DFT results

At the r²SCAN+U level, Sr₄Fe₃InO₁₂ (space group Im3̄m) shows a unscreened plasma energy of free electrons of 2.72 eV, a sunlight absorbed by an opaque piece of 70 %, a daylight through a 10 nm film of 67 % and a mean interband ε2 from 800 to 2500 nm of 4.3.
At the r²SCAN+rVV10 with HSE06 band edges level, trigonal SiO₂ (101̄0) on tetragonal ZrO₂ (100) shows a valence offset (film less substrate) of 0.333 eV and a conduction offset (film less substrate) of 2.50 eV.
According to r²SCAN+SOC, the (101) surface of RhPd₅ (space group P4/mmm) (5.3 Å film) has a calculated band gap of 0.00 eV.
At the r²SCAN+rVV10 shifted to the HSE06 gap level, LaGaBr₄ (space group C2/m) shows a refractive index at long wavelengths of 2.01, an electronic permittivity of 4.06, a refractive index at 589 nm of 2.10, a birefringence at long wavelengths of 0.155, a birefringence at 589 nm of 0.191 and a Abbe number of 16.
At the PBEsol level, LT-ZrMo₂O₈ (+1.6% biaxial strain in the (001) plane) shows a lowest optical phonon at the zone centre (negative if imaginary) of 35.97 cm⁻¹, a mean electronic relative permittivity of 3.691 and a long-wavelength refractive index (mean over directions) of 1.921.
According to Boltzmann equation in r²SCAN+U, RbNaMo2O4 (space group R-3m) (temperature: 300) has a mean width of the phonons, as a share of their frequency, in r2SCAN+U at 300 K of 1.1 % and a share of the lattice thermal conductivity that is tunnelling between modes at 300 K by the Boltzmann equation in r2SCAN+U of 1.59 %.
According to r2SCAN, Mg₃VO₄ (space group Cmmm) has a density of 4.12 g/cm³, an energy above competing phases of 18 meV/atom and a cohesive energy of 5.42 eV/atom.
At the SevenNet-l3i5 (machine-learned potential) level, BaCu₂O₂ (space group I4₁/amd) shows a volume of 17.0 Å³ per atom. In experiments on it, the volume is 16.48 Å³/atom (diffraction).